Crystal	Space group	System	Theory	Cell volume per atom [Å3/atom]	expt.
Tl2NiCl5	P4/mmm	-	r²SCAN+U+rVV10	27	-
WMoO4	Imm2	-	SOGGA	17	-
Ti2Nb4C3S3	C2/c	-	r2SCAN	13	-
Ba2ErPuO6	C2/m	-	r2SCAN	16	-
Ti3VC3N	R3m	-	r2SCAN	10	-
Sr4As	Pm-3m	-	HSE06	48	-
CsCl-type TmCd	Pm-3m	-	r²SCAN+D4	24	volume = 24.21 Å³/atom (diffraction)
ScRuCu4	F-43m	-	r2SCAN	13	-
Co4Al5Si3	P-43m	-	PET-OMAD-S (machine-learned potential)	14	-
RbMn4Se8	R-3m	-	r²SCAN+U	30	-
Na2MgH4	I4/mmm	-	rMS-RPBEl	13	-
NaScTa2O6	Fm-3m	-	PBEsol	12	-
Ag2InScSe3S	P1	-	PET-MAD-S 1.6 (machine-learned potential)	27	-
BaPbMgBr6	P-31c	-	r²SCAN+rVV10	35	-
Fe3Co2Ga3	R3m	at 3 GPa	PET-OMat-S (machine-learned potential)	12	-
Tl2PdHgBr6	C2/m	-	PBEsol	31	-
Hf2CuB3	P-3m1	-	r2SCAN	11	-
Mn2Si	Fm-3m	-	r2SCAN	16	-
YZrIrO6	Pc	-	r2SCAN	12	-
C15H14ClCuN3O6	P-1	-	r²SCAN+rVV10	10	-
Mg2HgN2	I4/mmm	-	r2SCAN	13	-
Na5YMo4O16	I41/a	-	r2SCAN	14	volume = 14.23 Å³/atom (293 K, diffraction)
SrCaMg2Ag4	R-3m	-	r2SCAN	25	-
Ba12Rh2Au5	C2/m	-	r2SCAN	43	-